[r²SCAN] ZrTi2Ni2Pd2As4 [Pm]: mean atomic volume = 16.2 Å³ per atom
[HSE06 + spin-orbit coupling] junction between In₀.₀₆₂₅Ga₀.₉₃₇₅As₀.₈₇₅P₀.₁₂₅ and GaAs₀.₈₁₂₅Sb₀.₁₈₇₅, pseudomorphic on GaAs(110): band offset CBM(GaAs₀.₈₁₂₅Sb₀.₁₈₇₅) − CBM(In₀.₀₆₂₅Ga₀.₉₃₇₅As₀.₈₇₅P₀.₁₂₅) = 0.072 eV, band offset VBM(In₀.₀₆₂₅Ga₀.₉₃₇₅As₀.₈₇₅P₀.₁₂₅) − VBM(GaAs₀.₈₁₂₅Sb₀.₁₈₇₅) = -0.353 eV, calculated energy gap of In₀.₀₆₂₅Ga₀.₉₃₇₅As₀.₈₇₅P₀.₁₂₅ = 1.323 eV, calculated energy gap of GaAs₀.₈₁₂₅Sb₀.₁₈₇₅ = 1.042 eV
[r²SCAN] ZnMnGa4S8 [P-4]: distance to the convex hull = 1 meV/atom, crystal binding energy relative to isolated atoms = 3.74 eV atom⁻¹, crystal density = 3.64 g/cm^3
[r²SCAN] CuTiZr [P4/mmm, No. 123]: heat of formation = -0.09 eV atom⁻¹
[HSE] alpha-Cu3V2O8 [P-1], (011) surface, ending in Cu over O, from the bulk band edges: surface ionization potential = 7.63 eV
[PBEsol+DMFT] Fe2Mn3Pt2Ni [Pmm2]: calculated electronic band gap = 0.00 eV
[PBEsol ΔSCF, scaled to measurement] GdSeO₃Cl [Pnma, No. 62]: predicted lowest Ce³⁺ 4f → 5d excitation energy = 3.73 eV
[r²SCAN] CuIr₃ [C2/m, No. 12]: absorptive part of the interband relative permittivity at 3 eV = 18, absorptive part of the interband relative permittivity at 5 eV = 6.9
[r²SCAN] Sn₄Al₃AgBa₂ [P4̄m2, No. 115]: DOS at the Fermi level (SOC included) = 0.30 per eV per atom
[r2SCAN+U] Ti₂MgO₄ [Imma, No. 74]: distance to the convex hull = 60 meV/atom, crystal density = 3.94 g/cm^3; vs lab value: Ti2MgO4 (spinel, Fd-3m): density = 4.05 g/cm³ (pycnometry)
[HSE] In₂SbP₂F₁₂Cl₃ [P1, No. 1]: calculated electronic band gap = 4.62 eV
[r2SCAN+rVV10] amorphous Ti30Nb26Ta24Bi20 oxide (remark: a learned potential made the glass; this method failed its lab check; its conductivities tend to be low): vibrational thermal conductivity at 600 K in the Allen–Feldman model = 0.839 W/(m·K)
[r²SCAN] Mg₄SiN₄ [Cmcm, No. 63]: mean atomic volume = 11.2 Å³ per atom
[r²SCAN] Hf2IrB2 [P4/mbm]: average Hf Bader charge = 1.73 e, average Ir Bader charge = -1.30 e, average B Bader charge = -1.08 e
[r2SCAN+rVV10] amorphous 48.7Al2O3·28.3La2O3·23SiO2 (remark: a learned potential made the glass): mass per unit volume = 4.288 g/cm^3, Young's modulus E = 96.333 GPa, ⟨CN_cation⟩ = 5.154, average distance between bonded atoms = 2.094 Å, formation energy per atom = -3.394 eV atom⁻¹
[r²SCAN] Ba2AgZn3Sn4 [P-4m2]: plasma frequency = 3.71 eV, Fermi velocity vF (rms) = 7.05 ×10⁵ m/s, ρ0 × λ = 26.7 ×10⁻¹⁶ Ω m², smallest intraband plasma frequency = 3.14 eV, largest principal plasma frequency = 3.96 eV, product of resistivity and electron mean free path along the most favourable axis = 23.4 ×10⁻¹⁶ Ω m²